DFT results

interface between HfSi and ZrO2
functional: r2SCAN
remark: a learned potential made the glass
work function of the parted electrode: 3.62 eV
unrelaxed work of separation: 2.78 J/m²

AgPtF5 [C2/c]
functional: r2SCAN
electron mass (along c): 0.59 m_e
electron mass (normal to the bc plane): 4.5 m_e
electron mass (along b): 11 m_e

Hf on Ge(110)
functional: r2SCAN
interface energy: -0.95 J/m²

ordered Ga0.25Al0.75N [P3m1], [0001] axis strained uniaxially by +1.2%
functional: PBEsol
calculated band gap: 3.18 eV
measured: Ga0.25Al0.75N (alloy, wurtzite, P63mc): band gap 5.25 eV (film, 300 K, deep-UV photoluminescence)

KTi2V3O12 [R-3c]
functional: r2SCAN
volume: 15.2 Å³/atom

BaMn2P2 [I4/mmm]
functional: HSE06
Debye temperature: 310 K
measured: Debye temperature 348 K (ThCr2Si2-type tetragonal, single crystal, calorimetric, low-temperature heat capacity)

LaIrO3 [Pnma], electrons
functional: r²SCAN+SOC
remark: The undoped crystal's own electrons and holes change the coefficient by 10 μV/K or more up to 10¹⁹ per cm³ at 900 K, and the second set's often at heavier doping and lower temperature too. Those values hang on the gap, and on giving electrons and holes the same relaxation time. r2SCAN usually makes a gap too narrow. HSE06 gives these bands a gap of 2.16 eV
Seebeck coefficient at 300 K (doping 1e+18 per cm³): -665 μV/K
Seebeck coefficient at 300 K (doping 1e+19 per cm³): -468 μV/K
Seebeck coefficient at 300 K (doping 1e+20 per cm³): -279 μV/K
Seebeck coefficient at 300 K (doping 1e+21 per cm³): -132 μV/K

MgScCu [I4mm]
functional: HSE06
lowest optical phonon at the zone centre (negative if imaginary): 173.5 cm⁻¹

TaSiAs [P4/nmm], holes
functional: HSE06+SOC
Seebeck coefficient at 900 K (doping 1e+18 per cm³): 0 μV/K
Seebeck coefficient at 900 K (doping 1e+19 per cm³): 0 μV/K
Seebeck coefficient at 900 K (doping 1e+20 per cm³): 1 μV/K
Seebeck coefficient at 900 K (doping 1e+21 per cm³): 12 μV/K

La3MnFeS7 [P63]
functional: r²SCAN shifted to the HSE06 gap
refractive index at 589 nm (across c): 2.82
refractive index at 589 nm (along c): 2.78

Ta2W2O11 [R-3m]
functional: r²SCAN+rVV10
volume: 15.3 Å³/atom

Ag2TeI4 [I4/m], +0.8% biaxial strain in the (100) plane
functional: GFN1-xTB (tight binding)
lowest optical phonon at the zone centre (negative if imaginary): 37.19 cm⁻¹

Ba2OAtF [C2/m]
functional: r²SCAN+rVV10
energy above hull: 0.0 meV/atom
density: 5.94 g/cm³
formation energy with spin-orbit coupling: -2.973 eV/atom

Ti3IrAl2C [Fd-3m]
functional: r2SCAN
bulk modulus: 190 GPa

Ba3SiO5 [I4/mcm], gap: HSE06, wavelength: 589, thickness: 500
functional: r²SCAN with independent particles and HSE06's gap, at 589 nm
refractive index at 589 nm, if that lies below the direct gap: 1.87
birefringence at 589 nm, if that lies below the direct gap: 0.009

V5SiB2 [I4/mcm]
functional: r2SCAN
volume: 11.1 Å³/atom
measured: volume 11.38 Å³/atom (diffraction)